Q: What does PBEsol give for Cd2BN2Cl [#15]?
A: The hole mass (harmonic mean over directions) is 0.984 m_e, the shear modulus (Hill average) is 15.74 GPa, the Young's modulus (Hill average) is 43.41 GPa, the Poisson's ratio (Hill average) is 0.380 and the longitudinal speed of sound in a polycrystal is 4.109 km/s.

Task: estimate the r²SCAN+rVV10 result for tetragonal AlGaAs2 (001) [zincblende (100)]/cubic GaAs (100), lattice match 2.
Answer: shortest distance across 2.45 Å and interface dipole 0.07 eV

Task: estimate the vdW-DF3-opt1 result for auric bromide [#2] (pressure: 1.5 GPa).
Answer: volume 27.2 Å³/atom
Experimentally, AuBr3 (P21/c) at ambient pressure has a volume of 30.66 Å³/atom (diffraction).

Task: estimate the HSE06 result for RbLaTeBr2 [Cmcm].
Answer: calculated band gap 1.78 eV

Task: estimate the r2SCAN result for ScNi6Cu6 [Immm].
Answer: energy of formation -0.06 eV/atom

Task: estimate the r2SCAN result for Pt2MgAgO6 [#65] (calculated at 600 K).
Answer: lattice thermal conductivity (a) 6.8 W/(m K), lattice thermal conductivity (b) 4.6 W/(m K) and lattice thermal conductivity (c) 12 W/(m K)

Q: What does r²SCANh give for dipotassium magnesium dicarbonate [#166]?
A: The bulk modulus is 65 GPa.
Experimentally, K2Mg(CO3)2 (R-3m) has a bulk modulus of 57 GPa (single crystal, synchrotron single-crystal XRD in a diamond-anvil cell).

Q: What does r²SCAN+rVV10 give for CrLiGe2O6 [#15]?
A: The volume is 11.0 Å³/atom.
Experimentally, CrLiGe2O6 (P21/c) has a volume of 10.79 Å³/atom (295 K, diffraction).

Task: estimate the r2SCAN result for AlB2N3 [#119] (ε_biax = +2.25% in the (110) plane).
Answer: volume 7.5 Å³/atom

Task: estimate the r²SCAN+rVV10 result for C5H6N4O [P21].
Answer: energy of formation -0.07 eV/atom

Q: What does r²SCAN+rVV10 give for Hf5Te8 [#12]?
A: The states at Fermi level with spin-orbit coupling is 0.41 per eV per atom.

Q: What does r2SCAN give for Hg3Cd3Se5Te [#156] (ε_biax = -1.5% in the (10-10) plane)?
A: The lowest optical phonon at the zone centre (negative if imaginary) is 14.28 cm⁻¹.

Q: What does r²SCAN+U and HSE06 give for Cu8Fe2O21P4 [#5] (remark: signs depend on the cell's orientation)?
A: The piezoelectric strain coefficient (d34) is -1.1 pC/N and the piezoelectric strain coefficient (d36) is 0.2 pC/N.

Q: What does r2SCAN give for ZnTi4GeC2 [#187]?
A: The mean Bader basin volume (Ti) is 9.7 Å³, the mean Bader basin volume (Zn) is 21.8 Å³, the mean Bader basin volume (Ge) is 21.5 Å³ and the mean Bader basin volume (C) is 13.0 Å³.

Task: estimate the r²SCAN+rVV10 result for cubic Nb (110)/tetragonal MnGa (001).
Answer: work of separation 4.35 J/m² and shortest distance across 2.70 Å

Q: What does r²SCAN+rVV10 with HSE06 band edges give for the As_S defect in strontium trisulfide [#41] (4a position with (x, y, z) = (0, 0, 0.46)) (remark: further charges may be stable)?
A: The emission width at 300 K (electron capture at charge 0) is 0.35 eV.

Q: What does r²SCAN with HSE06 band edges give for W on Ta's site in Aurivillius-phase SrBi2Ta2O9 [Cmc21] (remark: further charges may be stable)?
A: The unpaired electrons (charge +1) is 0.00 and the unpaired electrons (charge 0) is 1.

Task: estimate the r²SCAN+rVV10 result for SnAgTlBr6 [#163].
Answer: electrons per atom (filled shells, Tl 6s) 2.0, band centre from the valence band top (filled shells, Tl 6s) -3.87 eV, electrons per atom (filled shells, Tl 6p) 0.8, electrons per atom (filled shells, Ag 4d) 9.9, band centre from the valence band top (filled shells, Ag 4d) -2.14 eV and electrons per atom (filled shells, Sn 5s) 1.2

Q: What does r²SCAN shifted to the HSE06 gap give for GaCsH2 [#62]?
A: The calculated onset above band gap is 0.01 eV, the onset of direct absorption at 10 per μm is 2.06 eV and the efficiency of an ideal solar cell 0.5 μm thick by direct absorption is 23.5 %.

Task: estimate the r2SCAN result for SrMgPt [Pnma].
Answer: rms displacement along one axis at 298 K (Sr) 0.101 Å, rms displacement along one axis at 298 K (Mg) 0.106 Å and rms displacement along one axis at 298 K (Pt) 0.101 Å

Q: What does r²SCAN+rVV10 give for CaLaAsSe [R3m]?
A: The distance to the next valence band is 0.00 eV.

Q: What does r2SCAN give for InPt2Zr [#123]?
A: The density is 13.58 g/cm³ and the mean distance to the nearest neighbour is 2.877 Å.

Q: What does r²SCAN+rVV10 give for the Ta (110)/N-ended ε-Fe2N-structured Ta2N (0001) interface?
A: The work of separation is 5.19 J/m², the work of adhesion (at most twice the metal's surface energy) is 5.19 J/m², the contact angle is 35 degrees and the spacing is 1.32 Å.

Q: What does PBEsol give for Pd5Sr4P5 [#63]?
A: The superconducting gap is 0.018 meV, the London penetration depth is 72 nm, the coherence length is 4100 nm, the Sommerfeld coefficient with phonon enhancement is 15 mJ/(K² mol of formula units), the states of both spins at Fermi level is 0.33 per eV per atom and the plasma energy is 3.2 eV.

Q: What does HSE06 give for molybdenum(IV) oxide [#205] (strained +2.4% in shear between [001] and [110])?
A: The largest spin moment on one atom is 2.021 μB.

Task: estimate the r²SCAN+U result for La2Mn2O7 [Fd-3m].
Answer: mean Bader charge (La) 2.14 e, mean Bader charge (Mn) 2.02 e and mean Bader charge (O) -1.19 e

Q: What does r2SCAN give for GaTlSi7Te12 [#1] (temperature: 300)?
A: The lattice thermal conductivity in its best direction at 300 K by the Boltzmann equation in r2SCAN is 0.40 W/(m K), the mean lattice thermal conductivity with one isotope of each element at 300 K by the Boltzmann equation in r2SCAN is 0.35 W/(m K), the share of the heat-carrying phonons' scattering that is by four-phonon collisions at 300 K by the Boltzmann equation in r2SCAN is 24.7 %, the free path beyond which half of the heat is carried at 300 K by the Boltzmann equation in r2SCAN is 23.0 nm, the lattice thermal conductivity along a at 300 K by the Boltzmann equation in r2SCAN is 0.34 W/(m K) and the lattice thermal conductivity along b at 300 K by the Boltzmann equation in r2SCAN is 0.35 W/(m K).

Task: estimate the r2SCAN result for Ni3Cu [Pmmn].
Answer: field gradient Vzz (Cu) 0.64 ×10²¹ V/m², field gradient's asymmetry (Cu) 0.77, quadrupole coupling size (Cu) 3.38 MHz and highest NQR line (Cu) 1.85 MHz

Q: What does r2SCAN give for BiSc2O2 [I4/mmm]?
A: The colour CIELAB (L*) is 64, the colour CIELAB (a*) is -6, the colour CIELAB (b*) is 0.00 and the colour CIELAB (C*) is 6.

Task: estimate the r²SCAN-L result for Mn2CoGe [F-43m] (remark: doubtful).
Answer: volume 11.8 Å³/atom

Task: estimate the PBEsol result for AuRb2Cs2I3 [#65].
Answer: mean electron mass 0.76 m_e

Task: estimate the r²SCAN+rVV10 result for Cu2GeTe3 [Imm2].
Answer: field gradient Vzz (Cu) 1.26 ×10²¹ V/m², field gradient's asymmetry (Cu) 0.36, quadrupole coupling size (Cu) 6.72 MHz, highest NQR line (Cu) 3.43 MHz, field gradient Vzz (Ge) -5.04 ×10²¹ V/m² and field gradient's asymmetry (Ge) 0.94